Computed values

CsNdS2 (P63/mmc) / r2SCAN+rVV10 / rms displacement of Cs along c at 298 K 0.113 Å / 298 K rms displacement ⟨u_⊥c²⟩^(1/2) of cesium atoms 0.131 Å / rms displacement of Nd along c at 298 K 0.098 Å / 298 K rms displacement ⟨u_⊥c²⟩^(1/2) of neodymium atoms 0.085 Å / rms displacement of S along c at 298 K 0.098 Å / 298 K rms displacement ⟨u_⊥c²⟩^(1/2) of sulfur atoms 0.097 Å
Fm-3m BaF2(110) on P63/mmc BN(0001), fit 2 / r2SCAN+rVV10 with HSE06 band edges / barrier height for holes going from BaF2 to BN -1.59 eV / barrier height for electrons going from BN to BaF2 1.73 eV
Na2UO4 (Pbam) / r2SCAN + SOC / thermoelectric power of the undoped crystal at 900 K 540 uV/K
GeS (P21/m) / HSE06 + SOC / thermopower of the undoped material at room temperature assuming DOS-proportional scattering -254 uV/K / thermopower of the undoped material at 600 K assuming DOS-proportional scattering -173 uV/K / thermopower of the undoped material at 900 K assuming DOS-proportional scattering -154 uV/K
MgAg2Sb (P4/mmm) / r²SCAN (remark: metallic, and in good metals electrons carry most of the heat) / ratio of bulk modulus to shear modulus 3.26 / longitudinal acoustic velocity 3.70 km s⁻¹ / transverse sound velocity 1.73 km s⁻¹ / mean sound speed 1.95 km s⁻¹ / Debye temperature θD 214 K / theoretical minimum κL 0.54 W/m-K
PbCuOsO5 (C2/c) / r2SCAN+U / minimum osmium–oxygen bond distance d_min 1.82 Å / minimum copper–oxygen bond distance d_min 1.94 Å / minimum lead–oxygen bond distance d_min 2.42 Å
(NH4)2PdCl6 (Fm-3m) / HSE / theoretical direct band gap 2.15 eV / theoretical band gap including spin-orbit coupling 2.11 eV
BaAg2As2 (I4/mmm) / r²SCAN / V/N 23.6 Å^3/atom; vs experimental value: volume = 23.02 Å³/atom (295 K, diffraction)
SnPtS3Se (Cm), +3% uniaxial strain along [001] / r2SCAN+D3(BJ) / lattice constant a 13.00 Å / b 3.617 Å / unit cell dimension c 6.475 Å / crystallographic density Dx 6.062 g/cc / average nearest-neighbour interatomic distance 2.456 Å / smallest first-neighbour distance of tin 2.562 Å
Er6Cu2Al (Immm), (1 1 1) facet / r²SCAN / E_surf 1.25 J m⁻²
CsHoTe2 (R-3m), temperature: 300 / r2SCAN+rVV10 / r2SCAN-BTE phonon thermal conductivity at room temperature, maximised over all directions 2.29 W/m-K / lattice contribution to the thermal conductivity at room temperature (directional average, single isotope per element, r2SCAN + BTE) 2.18 W/m-K / four-phonon (4ph) share of scattering among the phonons responsible for heat transport at room temperature from the Peierls–Boltzmann equation in r2SCAN 10.0 % / phonon MFP at 50% of cumulative κL at room temperature from the Boltzmann transport equation with r2SCAN 16.5 nm / κph,a (300 K, r2SCAN BTE) 2.29 W/m-K / lattice contribution to the thermal conductivity along b at room temperature (Boltzmann transport, r2SCAN meta-GGA) 2.29 W/m-K
Ca4SnTe5 (I4/mmm), 4.5 GPa / GGA-PBEsol / CBM effective mass 0.32 m₀
Ni5Cu2Al (Pbam) / r²SCAN / electronic DOS at the Fermi energy 0.67 per eV per atom
TiWAl6 (C2/m), neutral Al-site vacancy (next to 8 Al, 3 Ti and 1 W), 24-atom host supercell, chemical potentials taken from the elemental phases / PET-OMat-S (machine-learned potential) / formation energy E_f 1.93 eV
SrGe3S4 (Pm) / r²SCAN / average Bader charge of Sr 1.51 e / average Bader charge of Ge 0.82 e / average Bader charge of S -0.99 e
Fe2SbAs3 (P21) / r2SCAN+rVV10 / maximum on-site magnetic moment 1.94 μ_B / magnetization 0.00 T / magnitude of the spin polarization at the Fermi level 0.00 % / energy gain of the FM state over the most stable alternative spin configuration -43 meV per magnetic atom
Sr2YGaS5 (Cmc21), at 600 K / r²SCAN / median group speed of heat-carrying modes in the direction of poorest heat conduction 2.0 km s⁻¹ / median lifetime of heat-carrying phonons along the direction of lowest thermal conductivity 8.3 ps
Gd2VO4(AsO4) (I-4m2), at 600 K / r²SCAN / median free path ℓ of the phonons that carry heat 21 nm / v_median of heat-carrying phonons 3.0 km s⁻¹ / median relaxation time of heat-carrying phonons 6.1 ps
K2NaGaP2 (Ibam) / r2SCAN+rVV10 and r2SCAN / electron Fröhlich coupling constant 1.44 / e⁻ polaron binding energy 45 meV / e⁻ polaron eff. mass 0.88 m₀ / mean longitudinal optical phonon energy 31 meV
ZrBr (R-3m), hole transport / r2SCAN + SOC (remark: The undoped crystal's own electrons and holes change the coefficient by 10 μV/K or more up to 10²⁰ per cm³ at 300 K, up to 10²⁰ at 600 K and up to 10²⁰ at 900 K, and the second set's often at heavier doping and lower temperature too. Those values, of which some even have their sign reversed, hang on the gap, and on giving electrons and holes the same relaxation time. r2SCAN usually makes a gap too narrow. HSE06 gives these bands a gap of 0.13 eV) / Seebeck coefficient at room temperature and a carrier concentration of 1e+18 cm⁻³ 9 uV/K / Seebeck coefficient at room temperature and a carrier concentration of 1e+19 cm⁻³ 16 uV/K / Seebeck coefficient at room temperature and a carrier concentration of 1e+20 cm⁻³ 60 uV/K / Seebeck coefficient at room temperature and a carrier concentration of 1e+21 cm⁻³ 15 uV/K
Pd2Zn3Al2 (C2/m) / r²SCAN / Pd-site Vzz 3.20 ×10²¹ V/m² / (Vxx − Vyy)/Vzz at the Pd site 0.82 / abs(CQ) for Pd 51.0 MHz / position of the highest-frequency peak in the palladium NQR spectrum 13.9 MHz / Al-site Vzz -0.96 ×10²¹ V/m² / (Vxx − Vyy)/Vzz at the Al site 0.53
YAlS3 (Pnma), absolute temperature 600 K / r²SCAN / frequency ω at which the normalized cumulative κL of 100 nm grains reaches 50% 70 cm⁻¹ / frequency ω at which the normalized cumulative κL of 100 nm grains reaches 90% 286 cm⁻¹
Bi4Te3Se3 (Cm), at 300 K / r2SCAN+rVV10 / median group speed of heat-carrying modes in the direction of poorest heat conduction 0.81 km s⁻¹ / median lifetime of heat-carrying phonons along the direction of lowest thermal conductivity 71 ps
C13H15Cl2NO2 (P-1) / HSE / theoretical direct band gap 2.61 eV / theoretical band gap including spin-orbit coupling 2.61 eV
Cu2AgZn (Pm) / r²SCAN / V/N 13.5 Å^3/atom
Rh2Zn5Ga (Pbam) / r²SCAN / V/N 13.6 Å^3/atom
amorphous Zn32Al31In28Sn9 oxide / r2SCAN+rVV10 (remark: a learned potential made the glass) / Cahill-Pohl minimum thermal conductivity at room temperature 1.0 W/m-K / κ_min (Cahill-Pohl, high-T limit) 1.1 W/m-K / P-wave velocity VP 5.48 km s⁻¹ / transverse speed of sound 2.78 km s⁻¹
MgHfMoO6 (P42nm) / r²SCAN / minimum molybdenum–oxygen bond distance d_min 1.90 Å / minimum hafnium–oxygen bond distance d_min 2.06 Å / minimum magnesium–oxygen bond distance d_min 2.08 Å
Ti7VN8 (Fm-3m) / r²SCAN / reflectance dip wavelength 420 nm / R at the reflectance dip 16 %
Ag4TeSe (Amm2) / r²SCAN / electronic DOS at the Fermi energy 0.012 per eV per atom
orthorhombic BaCeO3(010) grown on cubic SnTe(100) / r2SCAN+rVV10 / ideal work of separation (W_sep) 0.795 J m⁻² / minimum atom–atom distance between film and substrate 2.13 Å / interface dipole Δ -1.99 eV
MnFeGa (Pnma), (001) surface, ending in Mn over Ga / r²SCAN / average surface stress (fxx + fyy)/2 (positive in tension) 2.1 N/m